At the DD-r2SCANH level, MgGeN2 in R-3m (+0.5% uniaxial strain along [1-100]) shows a calculated minimum direct energy gap of 4.894 eV. As measured, MgGeN2 (Pna21) has a band gap of 4.28 eV (film, optical transmittance).

According to r²SCAN, Ba8RhPt2Au in #10 has a shear modulus of 9.9 GPa, a Young's modulus E of 25.9 GPa, a Poisson coefficient of 0.31, a density of 5.60 g/cm^3, a K of 22.8 GPa and a universal anisotropy of 0.36.